Computed values

[DFT (r2SCAN)] MnPd12Bi3 [No. 123]: Bi 6p electron count per atom (filled states) = 2.9, mean energy of the filled bismuth 6p states measured from the Fermi level = -4.77 eV
[r2SCAN+rVV10 with HSE06 band edges] orthorhombic CaAg(010)/6H SiC(10-10) interface (remark: this method failed a lab check: a barrier's change between two metals on one substrate): barrier height ΦBn = 1.70 eV, barrier height ΦBp = 1.21 eV
[DFT (r2SCAN)] LaY2Ni2 [C2/c]: reflectivity for light of wavelength 450 nm = 55 %, reflectivity for light of wavelength 550 nm = 55 %, reflectivity for light of wavelength 633 nm = 55 %, reflectivity for light of wavelength 650 nm = 55 %
[r2SCAN+rVV10] CaY2Te2Se2(10-1) [No. 10], terminated by a half-occupied layer of YSe2, with Te beneath: shift of the outer Se atoms toward the vacuum, relative to the slab midplane = -0.01 Å, shift of the outer Y atoms toward the vacuum, relative to the slab midplane = -0.12 Å
[DFT (r2SCAN)] Sr2DyCu2GaO7(411) [No. 46], Sr-terminated, with Cu2O4 (out of Cu2O5) and Dy2O beneath and, on the other side, O-terminated, with O (out of Cu2O5) and Sr beneath: mean surface energy γ = 1.13 J/m2, average of the principal surface stresses (mean of both faces, tension positive) = 1.3 N/m
[DFT (r2SCAN)] Sc2Rh3Sn [P-3m1]: ρλ along the worst axis = 16.6 ×10⁻¹⁶ Ω m²
[DFT (r2SCAN)] cadmium metasilicate [No. 148]: calculated lowest direct band-gap energy E_dir = 3.176 eV; vs observed: CdSiO3 (P21/c): band gap 5.1 eV (powder, 10 K, synchrotron UV-VUV luminescence excitation edge)
[DFT (r2SCAN)] FeRh3Ir [P21/m]: calculated electronic band gap Eg with SOC included = 0.00 eV
[r2SCAN+rVV10] C6H4BCl3N2Se [No. 12]: distance to the convex hull = 269 meV atom⁻¹, cohesive energy of the solid = 4.83 eV per atom, mass per unit volume = 2.09 g/cm³
[r2SCAN+rVV10] Tl2YPuS4 [No. 10]: distance to the convex hull = 1 meV atom⁻¹, cohesive energy of the solid = 4.76 eV per atom, mass per unit volume = 6.85 g/cm³, energy of formation including the spin-orbit interaction = -1.577 eV per atom
[DFT (r2SCAN)] LaPd8Au4 [No. 139]: ε′(633 nm) = -0.70, ε2 at 633 nm = 21
[r2SCAN+U] ZnVF5 [P21/c]: atomic volume = 12.2 Å³/atom
[DFT (PBEsol)] YScC [No. 10], uniaxial [010] strain of +2.4%: lowest q = 0 optical phonon frequency ν_opt (minus sign if imaginary) = 127.9 cm-1
[DFT (r2SCAN)] Nd2CdGe2 [P4/mbm]: bulk modulus = 74 GPa
[DFT (r2SCAN)] Ni21Sb2P6 [No. 225]: nearest-neighbour Ni–P distance = 2.15 Å, minimum Ni–Ni interatomic distance = 2.37 Å, nearest-neighbour Ni–Sb distance = 2.53 Å
[r2SCAN+rVV10] Pm-3m ScPt3(100) on Pmn21 Cu2CdSiS4(010): shortest distance across the interface = 2.34 Å, interfacial dipole shift = 0.47 eV
[GW (G0W0 from HSE06)] CaSrZnBi2 [No. 36]: calculated E_gap = 0.32 eV
[r2SCAN and r2SCAN+rVV10] CsGeI3 [R3m]: largest electro-optic tensor element rij = 65.4 pm/V, largest product of the cubed refractive index and the Pockels coefficient = 1163 pm/V, maximum n³r/ε with ε along the applied field = 66.4 pm/V
[DFT (r2SCAN)] LaNiRhAs2 [No. 129]: calculated E_gap = 0.00 eV
[r2SCAN+rVV10] Fr2FeSe2 [No. 72]: average atomic basin volume of francium from Bader analysis = 43.6 Å3, average atomic basin volume of iron from Bader analysis = 13.8 Å3, average atomic basin volume of selenium from Bader analysis = 39.2 Å3
[r2SCAN+rVV10] La4ScGa3O12 [P-1]: atomic volume = 12.1 Å³/atom
[DFT (r2SCAN)] Sr4Ta3VO12 [Im-3m], (210) surface: vacuum work function = 2.21 eV
[DFT (r2SCAN)] Ta2AgZn [Cmm2]: C44 = 30.1 GPa, C55 = 93.3 GPa, C66 = 77.8 GPa
[r2SCAN+rVV10] Cs6UO6 [No. 148]: distance to the convex hull = 0.0 meV atom⁻¹, cohesive energy of the solid = 4.35 eV per atom, mass per unit volume = 5.97 g/cm³, energy of formation including the spin-orbit interaction = -2.236 eV per atom